Simulation summary

Task: estimate the PBEsol result for Pt (+3% (001) biaxial strain, out-of-plane dimension fixed).
Answer: D(E) averaged from about 0.2 eV below to about 0.2 eV above E$_F$ 1.933 states/eV per atom, mean Fermi velocity ⟨v$_F$⟩ 3.941 10⁵ m/s, directionally averaged bare plasma frequency 8.338 eV, intraband plasma frequency ω$_p$ (E ∥ ab) 8.327 eV, ħω_p,c 8.361 eV and product of resistivity and electron mean free path, averaged over directions 3.649 10⁻¹⁶ Ω m²
Experiment gives unstrained Pt (Fm-3m) a plasma energy of 5.15 eV (Drude fit by eye to infrared optical constants) and a plasma energy of 5.1 eV. Experiment gives unstrained Pt (fcc, Fm-3m) a plasma energy of 5.15 eV (optical).

Q: What does HSE06 give for Li$_3$ScBi$_2$ [Pn-3m]?
A: The theoretical electronic band gap is 1.1 eV.